Tb3Pd3Ga8 (space group Immm) | r2SCAN meta-GGA | bulk modulus 103 GPa
Cs2Pt(IO3)6 (space group R-3) | r2SCAN meta-GGA | bulk modulus 27 GPa
ordered SnSe0.5S0.5 (space group P2_1/m) | r²SCAN+rVV10 | bulk modulus 32 GPa
CrO2 (space group Pbca) | r²SCAN+U | bulk modulus 212 GPa; vs lab value: CrO2 (P42/mnm): bulk modulus 235 GPa (powder, high-pressure X-ray diffraction)
Ga4Al2As3P3 (space group P3m1) | DFT (PBEsol) | bulk modulus 77 GPa
Cu2TcO3 (space group C2/m) | r²SCAN+U | bulk modulus 131 GPa
MgCdZn2Te4 (space group P-42m) | DFT (PBEsol) | bulk modulus 44 GPa
Ca2YPtO6 (space group P21/c) | r2SCAN meta-GGA | bulk modulus 152 GPa
GdCoGa2 (space group Cmmm) | r2SCAN meta-GGA | bulk modulus 94 GPa
Y3FeAlS7 (space group P6_3) | r2SCAN meta-GGA | bulk modulus 66 GPa
InNbO4 (space group P2/c) | r²SCAN0 | bulk modulus 199 GPa; vs lab value: bulk modulus 179 GPa (powder, synchrotron X-ray diffraction under pressure)
Nb2MnIn (space group P4/mmm) | r2SCAN meta-GGA | bulk modulus 135 GPa